Calculations on C6H10Se6 (space group C2) (at 6 GPa) with r2SCAN+D4 yield a volume of 11.4 Å³ per atom.
With r2SCAN meta-GGA, we obtain for ZrFeCoP2 (space group I-4m2) (remark: metallic, and in good metals electrons carry most of the heat) a bulk over shear modulus of 1.86, a longitudinal sound speed of 6.89 km/s, a transverse sound speed of 3.86 km/s, a mean sound speed of 4.29 km/s, a Debye temperature of 546 K and a minimum lattice thermal conductivity of 1.5 W/(m K).
With r2SCAN+rVV10, we obtain for K3Ce3US8 (space group R-3m) a field gradient Vzz (K) of -1.36 ×10²¹ V/m², a field gradient's asymmetry (K) of 0.03, a quadrupole coupling size (K) of 1.99 MHz and a highest NQR line (K) of 0.994 MHz.
Calculations on ordered Cd0.5Zn0.5Te (space group P3m1) with HSE06 hybrid DFT yield a calculated band gap of 1.66 eV.
Calculations on SrPtH2Cl8 (space group P-1) with r2SCAN+rVV10 yield a nearest neighbours (H–Cl) of 1.36 Å, a nearest neighbours (Pt–Cl) of 2.33 Å and a nearest neighbours (Sr–Cl) of 2.86 Å.
Calculations on Mg11Zn4InS16 (space group I4/mmm) with r2SCAN meta-GGA yield a density of 3.42 g/cm³, an energy above competing phases of 108 meV/atom, a cohesive energy of 3.66 eV/atom and a states at Fermi level of 0.07 per eV per atom.
Calculations on tetragonal zircon bismuth vanadium tetraoxide (space group I4_1/amd) with r2SCAN shifted to the HSE06 gap yield an onset of direct absorption at 1 per μm of 3.75 eV, a calculated onset above band gap of 0.00 eV, an onset of direct absorption at 10 per μm of 3.84 eV, a direct absorption at 589 nm of 0.00 per μm and an efficiency of an ideal solar cell 0.5 μm thick by direct absorption of 0.4 %.
With r2SCAN meta-GGA, we obtain for nickel monophosphide (space group Pbca) a mean Bader charge (Ni) of 0.23 e and a mean Bader charge (P) of -0.23 e.
Calculations on KCrF3 (space group Pnma) with HSE06 hybrid DFT yield a calculated least direct gap of 3.69 eV.
Calculations on LaPd9In2 (space group P4/mmm) with r2SCAN meta-GGA yield a permittivity at 633 nm (ε1) of 1.8 and a permittivity at 633 nm (ε2) of 23.
Calculations on Ba2PtGa3 (space group Pmm2) with r2SCAN meta-GGA yield a states at Fermi level with spin-orbit coupling of 0.51 per eV per atom.
With HSE06 hybrid DFT, we obtain for BaAgPSe4 (space group I-4) (at the lattice parameters of BaAgPS4) an onset of strong absorption (10 per μm) of 2.949 eV, a reflectance at 589 nm of 18.63 %, a refractive index at 589 nm of 2.519, an extinction coefficient at 589 nm of 0.001, a refractive index at 193 nm of 2.237 and an extinction coefficient at 193 nm of 1.456.
With r2SCAN+rVV10, we obtain for KCuI2Br6 (space group P-1) a nearest neighbours (Cu–Br) of 2.32 Å, a nearest neighbours (I–Br) of 2.63 Å and a nearest neighbours (K–Br) of 3.22 Å.
With r2SCAN+rVV10, we obtain for Cmcm CsCuO(110) with a Fm-3m VN(100) overlayer (remark: this method failed a lab check: work of separation) a work of separation of 0.334 J/m².
With evGW0 from r2SCAN, we obtain for Hf2ON2 (space group C2/c) a least direct gap by evGW0 of 3.54 eV.
Calculations on CuZn2IrO6 (space group P21/c) with r2SCAN meta-GGA yield an energy above hull of 66 meV/atom, a cohesive energy of 4.15 eV/atom, a density of 7.66 g/cm³, a formation energy with spin-orbit coupling of -1.057 eV/atom and a cohesive energy with spin-orbit coupling of 4.08 eV/atom.
Calculations on β-niobium monohydride with r2SCAN meta-GGA yield a volume of 10.4 Å³ per atom.
With HSE06 hybrid DFT, we obtain for GaIr2O6 (space group P321) a sizes of the largest moments within atomic spheres (Ir) of 0.63 μB and a sizes of the largest moments within atomic spheres (O) of 0.21 μB.
Calculations on B2 ScPt (space group Pm-3m) with MS2 yield a lattice constant a of 3.273 Å. Measurements on ScPt (Pm-3m) find a = 3.27 Å (diffraction).
With SG4, we obtain for ZrRuRhZn (space group Pmmm) a volume of 14.9 Å³ per atom.
With r2SCAN meta-GGA, we obtain for RhAsS (space group Pca2_1) an electronic permittivity of 16.3, an ionic permittivity of 3.29, a refractive index of 4.04, a birefringence of 0.046, a reflectance below the gap of 0.364 and an electronic polarisability of 9.78 Å³ per formula unit.
Calculations on F-43m CuI(110) with a Fm-3m Au(110) overlayer with r2SCAN+rVV10 (remark: this method failed a lab check: work of separation) yield a work of separation of 0.985 J/m².
With r2SCAN+rVV10, we obtain for Sn(OH)Br (space group P2_12_12_1) an energy of formation of -1.08 eV per atom.
Calculations on VRuB (space group P-62m) with r2SCAN meta-GGA yield a field gradient Vzz (V) of 2.72 ×10²¹ V/m², a field gradient's asymmetry (V) of 0.73, a quadrupole coupling size (V) of 3.42 MHz, a highest NQR line (V) of 0.692 MHz, a field gradient Vzz (Ru) of 7.69 ×10²¹ V/m² and a field gradient's asymmetry (Ru) of 0.08.
Calculations on CsP5 (space group Pmc2_1) with r2SCAN+rVV10 yield an elastic constant (C11) of 119 GPa, an elastic constant (C12) of 8.5 GPa, an elastic constant (C13) of 3.2 GPa, an elastic constant (C22) of 39.6 GPa, an elastic constant (C23) of 12.2 GPa and an elastic constant (C33) of 41.3 GPa.
Calculations on LuZn12 (space group I4/mmm) with r2SCAN meta-GGA (remark: metallic, and in good metals electrons carry most of the heat) yield a bulk over shear modulus of 1.59, a longitudinal sound speed of 4.65 km/s, a transverse sound speed of 2.72 km/s, a mean sound speed of 3.01 km/s, a Debye temperature of 365 K and a minimum lattice thermal conductivity of 0.93 W/(m K).
Calculations on BaSc4Al5 (space group P4/mmm) with r2SCAN meta-GGA yield a volume of 21.7 Å³ per atom.
With HSE06 hybrid DFT, we obtain for a La–F defect pair (La_Hf–F_O) in hafnium(IV) silicate (space group I4_1/amd) (remark: the host may rearrange around F_O–La_Hf(-2); the host may rearrange around F_O(-1)) a binding energy (positive if they attract) (Fermi level at the conduction band's bottom) of -0.03 eV.
With r2SCAN with HSE06 band edges, we obtain for a K-on-Tl antisite defect in KTlO2 (space group R-3m) (remark: further charges may be stable) a transition level above valence band (-1/-2) of 1.20 eV and a transition level below conduction band (-1/-2) of 0.88 eV.
With r2SCAN+U, we obtain for BaCu8Mg2V6O26 (space group Pm) a volume of 12.3 Å³ per atom.
Calculations on Ca2RuIrO6 (space group C2/m) with r2SCAN meta-GGA yield an elastic constant (C44) of 62.1 GPa, an elastic constant (C55) of 73.7 GPa, an elastic constant (C66) of 93.4 GPa, an elastic constant (C15) of 0.6 GPa, an elastic constant (C25) of 1.4 GPa and an elastic constant (C35) of -9.6 GPa.
With r2SCAN meta-GGA, we obtain for CaZn3O4 (space group Cm) an elastic constant (C11) of 161 GPa, an elastic constant (C12) of 98.4 GPa, an elastic constant (C13) of 99.5 GPa, an elastic constant (C22) of 180 GPa, an elastic constant (C23) of 102 GPa and an elastic constant (C33) of 167 GPa.